Q: What does PBE0 give for ZrSnS3Se [P3m1] (pressurized to 3 GPa)?
A: The theoretical bandgap energy is 1.63 eV.

Task: estimate the PBE+D3(BJ) result for an isolated sheet of MoSeS [P-3m1] (1 layer thick).
Answer: cleavage energy Ecl 0.54 J/m^2

Task: estimate the DFT (PBEsol) result for TaWMoAs3 [P3m1] (in the unit cell of TaWMoP3).
Answer: D(E) averaged from about 0.2 eV below to about 0.2 eV above EF 0.449 states/eV per atom, free-carrier plasma energy averaged over all directions 4.640 eV, intraband plasma energy for polarisation parallel to the basal plane 4.307 eV, Drude plasma energy ħω_p along the c axis 5.242 eV, orientation-averaged ρλ product 12.64 10⁻¹⁶ Ω m² and in-plane ρλ product 13.75 10⁻¹⁶ Ω m²

Task: estimate the r2SCAN+U result for CoV3O6 [P1].
Answer: B0 194 GPa

Q: What does r2SCAN meta-GGA give for chalcopyrite CuInS2 [I-42d]?
A: The modulus of rigidity is 27 GPa and the Young modulus is 73 GPa.

Q: What does r2SCAN meta-GGA give for CoPt2Cu [P4/mmm]?
A: The density is 15.75 g/cm3, the atomisation energy per atom is 5.15 eV/atom and the DOS at the Fermi level is 0.45 per eV per atom.

Q: What does DFT (PBEsol) give for KSn [Cmcm]?
A: The density is 3.295 g/cm3, the mean nearest-neighbour distance is 3.258 Å, the a is 5.441 Å, the lattice constant b is 12.96 Å, the cell parameter along the c axis is 4.511 Å and the mean K-site bond distance (CN = 15) is 4.121 Å.

Q: What does VASP (PBEsol with hybrid band edges) give for ZnTe, doped with 10^16.75 cm⁻³ As, grown at 750 °C with anion share 0.1?
A: The log10 of the p-type carrier density in 1/cm³ is 16.72, the acceptor transition level relative to the VBM is 0.0495 eV, the log10 of the compensating charge density in e/cm³ is 13.82 and the supersaturation in energy terms is -0.966 eV.

Task: estimate the r2SCAN+rVV10 result for Cs2ReCl6 [Fm-3m].
Answer: net magnetic moment μ 0.00 μB per atom

Task: estimate the LAK result for Al3AsSb2 [P3m1].
Answer: stiffness matrix element C13 26.72 GPa, stiffness matrix element C33 122.2 GPa, stiffness matrix element C44 33.28 GPa, ν_VRH 0.233, empirically estimated Vickers hardness 5.615 GPa and polycrystalline longitudinal sound velocity 5.227 km/s

Task: estimate the HSE06 hybrid DFT result for CsGa2OF5 [I41md].
Answer: formation energy per atom -2.66 eV/atom

Task: estimate the r2SCAN+rVV10 result for AgInTeS [I212121].
Answer: largest principal effective mass of holes 1.06 m_0, vertical energy spacing from the valence band edge to the next band below 0.00 eV, smallest vertical gap to the next band up among states near the conduction band edge 1.88 eV, minimum splitting between the top two valence bands near the VBM 0.00 eV and electron Fermi surface complexity factor 0.9

Task: estimate the r2SCAN meta-GGA result for LaNi2Sn2 [I4/mmm] (treated as non-magnetic).
Answer: density 8.07 g/cm3, atomisation energy per atom 4.49 eV/atom and DOS at the Fermi level 0.593 per eV per atom

Q: What does at 0 K, r2SCAN give for RbNbO3 [R3m]?
A: The max. clamped EO coefficient rij is 25.83 pm/V, the clamped n³r along the optimal direction is 254.1 pm/V and the largest clamped electro-optic figure of merit n³r/ε with ε along the field is 14.75 pm/V.

Task: estimate the r2SCAN+rVV10 result for OsI3 [Pmmn].
Answer: net magnetic moment μ 0.00 μB per atom

Task: estimate the r2SCAN, Reuss's bound at 300 K result for NdTaO4 [C2/c].
Answer: Reuss bulk modulus KR at room temperature (r2SCAN) 136.2 GPa

Task: estimate the HSE06 hybrid DFT result for Ra3SiO5 [I4/mcm].
Answer: theoretical bandgap energy 4.59 eV

Q: What does DFT (PBEsol) give for MgAg [Pm-3m] (in the unit cell of YAg)?
A: The D(E) averaged from about 0.2 eV below to about 0.2 eV above EF is 0.331 states/eV per atom and the mean Fermi velocity ⟨vF⟩ is 12.74 10⁵ m/s.

Q: What does r2SCAN+rVV10 with independent particles and HSE06's gap, at long wavelengths give for ScIn2Cl4F [P4/mmm]?
A: The static birefringence Δn (IPA) is 0.016 and the zero-frequency IPA refractive index n(0) is 2.05.

Task: estimate the linear response in PBEsol result for Li2IrIn [F-43m].
Answer: λep 0.25

Q: What does r2SCAN meta-GGA give for Na2HgO2 [I4/mmm] ((001) biaxial strain, ε = -3%)?
A: The theoretical lowest direct bandgap is 1.996 eV.

Task: estimate the r2SCAN meta-GGA result for ZnWN2 [P63/mmc].
Answer: volume 9.8 A^3/atom

Task: estimate the r2SCAN meta-GGA result for Mn3Ni8Cu2Ga3 [P4/mmm].
Answer: volume 11.7 A^3/atom

As measured, ZnIn2Se4 (I-4) has a volume of 26.60 Å³/atom (diffraction).
Q: What does r2SCAN+rVV10 give for defect stannite ZnIn2Se4?
A: The volume is 26.9 A^3/atom.

Q: What does HSE06+D3 give for Tl12Sb4Te3S9 [R3]?
A: The theoretical bandgap energy is 0.76 eV.

Task: estimate the r2SCAN meta-GGA result for RbNaPdO2 [P21/m].
Answer: density 5.35 g/cm3, energy relative to the most stable decomposition products 45 meV/atom and atomisation energy per atom 3.45 eV/atom

Task: estimate the MS2 result for α-LiAlO2.
Answer: theoretical bandgap energy 7.12 eV

Q: What does r2SCAN meta-GGA give for Ba2CoRuO6 [P63mc]?
A: The density is 6.71 g/cm3, the energy relative to the most stable decomposition products is 8 meV/atom and the atomisation energy per atom is 5.29 eV/atom.

Task: estimate the HSE06 hybrid DFT result for NbO(PO4) [P4/n].
Answer: theoretical bandgap energy 4.97 eV

Q: What does r2SCAN meta-GGA give for ThMnCuGe2 [I-4m2]?
A: The density is 9.02 g/cm3, the energy relative to the most stable decomposition products is 33 meV/atom, the atomisation energy per atom is 4.69 eV/atom and the DOS at the Fermi level is 0.36 per eV per atom.

Q: What does r2SCAN meta-GGA give for delafossite CuScO2 [R-3m]?
A: The electronic part of the relative permittivity (εel) is 5.51, the lowest optic-mode frequency ω_opt,min is 138 cm⁻¹, the wavenumber of the highest vibrational mode at the Brillouin zone center with TO–LO splitting is 747 cm⁻¹, the maximum principal refractive index n_max is 2.41 and the largest principal Born effective charge of Sc is 4.32 e.

Task: estimate the PET-MAD-S 1.6 (machine-learned potential) result for Ti2HfC3 [I4/mmm] (remark: without LO-TO splitting).
Answer: highest phonon wavenumber at q = 0 (without LO–TO splitting) 661 cm⁻¹